Calculated properties

With DFT (LDA), we obtain for ZnCdGe2P2As2 (C2, No. 5) (strained +3% in shear between [010] and [100]) a calculated energy gap of 0.28 eV.
Calculations on Ga4Al2N4SbP (Cm, No. 8) (+1.5% (100) biaxial strain) with hybrid DFT (HSE06) yield a calculated energy gap of 0.00 eV.
With DD-r2SCANH, we obtain for Pb2AlTaO6 (Fm-3m) a calculated energy gap of 4.17 eV.
Calculations on a (0001) film of ScZr3In3 (about 12 Å thick (on the ordered crystal's own axes), with Cd for the outermost In) with hybrid DFT (HSE06) yield a calculated energy gap of 0.00 eV.
With hybrid DFT (HSE06), we obtain for Ga5PAs4 (R3m, No. 160) a calculated energy gap of 1.51 eV. Measurements on GaP0.2As0.8 (alloy, F-43m) find a band gap of 1.67 eV (polycrystal, 1e+17 carriers per cm³, 300 K, direct, electroreflectance).
Calculations on MgCdZnS3 (P63mc) with hybrid DFT (HSE06) yield a calculated energy gap of 2.88 eV.
Calculations on Ag2GeTe3 (Imm2, No. 44) (fixed Ag2SiTe3 cell) with DFT (r2SCAN) yield a calculated energy gap of 0.00 eV. In the lab, unstrained Ag2GeTe3 (phase not stated) shows a band gap of 0.25 eV (thermal gap, transport).
Calculations on K2GeBr4 (Fdd2, No. 43) with r2SCAN+rVV10 yield a calculated energy gap of 3.58 eV.
Calculations on Nb3Fe8Zn (P3m1) with hybrid DFT (HSE06) (remark: not the ground state) yield a calculated energy gap of 0.00 eV.
With DFT (r2SCAN), we obtain for Cu2Au5Al (Pbam, No. 55) a calculated energy gap of 0.00 eV.
Calculations on Cs4Cd4P2BiSb (P4mm) (1 + 1 superlattice) with DFT (LDA) yield a calculated energy gap of 0.00 eV.
Calculations on BaHN (I4mm, No. 107) with hybrid DFT (HSE06) yield a calculated energy gap of 2.71 eV.
With r2SCAN+rVV10, we obtain for Ca4TeS3 (C2/m, No. 12) a calculated energy gap of 1.92 eV.
With hybrid DFT (HSE06), we obtain for In3Al2P5 (C2/m, No. 12) a calculated energy gap of 0.00 eV. In experiments on In3Al2P5 (alloy, P63mc), the band gap is 2.23 eV (nanostructure, 300 K, photoluminescence).
With hybrid DFT (HSE06), we obtain for KRa4F10 (I4/m, No. 87) a calculated energy gap of 0.00 eV.
Calculations on chalcopyrite CuAlTe2 with r2SCAN+rVV10 yield a calculated energy gap of 1.70 eV. Experiment gives it a band gap of 2.06 eV.